Computed values

## h-LuMnO3 (space group P6_3cm)
HSE06 hybrid DFT results
theoretical smallest direct gap: 2.64 eV
experimental value: LuMnO3 (P63cm): smallest direct gap 1.5 eV (film, direct Tauc plot)

## monoclinic Ba1 In1 O5 Ta1 (space group C2/c)
r2SCAN meta-GGA results
Ba-site Vzz: 18.1 ×10²¹ V/m²
η of the EFG at Ba: 0.40
magnitude of e²qQ/h at the Ba site: 103 MHz
max. NQR freq. (Ba): 53.1 MHz
In-site Vzz: 3.92 ×10²¹ V/m²
η of the EFG at In: 0.51